Task: estimate the r²SCAN result for orthorhombic PtBa3 (space group #62).
Answer: formation energy -0.49 eV/atom

Task: estimate the r²SCAN+U result for rhombohedral Cr3MnNa3O8 (space group #166).
Answer: energy above hull 0.0 meV/atom and density 4.21 g/cm³

Q: What does r²SCAN+rVV10 give for tetragonal Ca2P (space group #139)?
A: The mean Bader charge (Ca) is 1.27 e and the mean Bader charge (P) is -2.16 e.

Task: estimate the LDA result for orthorhombic Ti3Ge (space group #63).
Answer: formation energy -0.49 eV/atom

Task: estimate the HSE result for MgAl3 (space group I4/mmm) (on the lattice of VAl3) (remark: without LO-TO splitting).
Answer: highest zone-center phonon frequency 416 cm-1

Q: What does r²SCAN give for orthorhombic HgAgLiCl4 (space group #74)?
A: The electron mass (along a) is 0.38 m_e, the electron mass (along c) is 0.40 m_e and the electron mass (along b) is 0.42 m_e.

Q: What does r²SCAN+rVV10 give for the GaN (110) (F-43m)/Ga2O3 (100) (C2/m) interface?
A: The work of separation is 1.52 J/m², the shortest distance across is 1.98 Å and the interface dipole is 0.71 eV.

Q: What does HSE give for rhombohedral lead(II) selenide (space group #160)?
A: The volume is 34.7 Å³/atom.
Measurements on PbSe (Fm-3m) find a volume of 28.67 Å³/atom (298 K, diffraction).

Q: What does r²SCAN+rVV10 give for Cs2Ce2SnSe6 (space group C2/m)?
A: The nearest neighbours (Ce–Se) is 2.86 Å, the nearest neighbours (Sn–Se) is 2.98 Å and the nearest neighbours (Cs–Se) is 3.61 Å.

Task: estimate the r²SCAN result for TaNbSe3 (space group P21/m).
Answer: nearest neighbours (Ta–Se) 2.51 Å and nearest neighbours (Nb–Se) 2.56 Å

Task: estimate the r²SCAN result for monoclinic AuAm2P2O (space group #12) (remark: One compound that might be among its lowest competing phases, Am17Au36 (structure by analogy, space group P4/nmm, with 106 atoms in its primitive cell), went uncalculated, so the energy above the hull may be too low).
Answer: energy above hull 0.0 meV/atom

Task: estimate the r²SCAN result for rhombohedral Sn3Au2Pd (space group #167).
Answer: resistivity times mean free path along worst axis 13.6 ×10⁻¹⁶ Ω m²

Q: What does r²SCAN give for monoclinic Sn2RhCa8 (space group #12)?
A: The mean Bader basin volume (Ca) is 18.3 Å³, the mean Bader basin volume (Rh) is 67.4 Å³ and the mean Bader basin volume (Sn) is 62.2 Å³.

Q: What does HSE give for S on O's site next to Sc on Hf's site in monoclinic HfO2 (space group P21/c) (remark: a level of S_O–Sc_Hf may be missing)?
A: The transition level above valence band (+3/+1) is 1.70 eV, the transition level below conduction band (+3/+1) is 3.99 eV, the transition level above valence band (+1/-1) is 2.36 eV and the transition level below conduction band (+1/-1) is 3.33 eV.

Q: What does r²SCAN give for monoclinic Ga5Y4Ge2 (space group #10)?
A: The interband ε2 (3 eV) is 15 and the interband ε2 (5 eV) is 8.7.

Task: estimate the r²SCAN+rVV10 with HSE06 band edges result for P63/mmc Hf2S(0001) on C2/c Nb2O5(100) (remark: this method failed a lab check: a barrier's change between two metals on one substrate).
Answer: electron barrier 0.70 eV and hole barrier 3.41 eV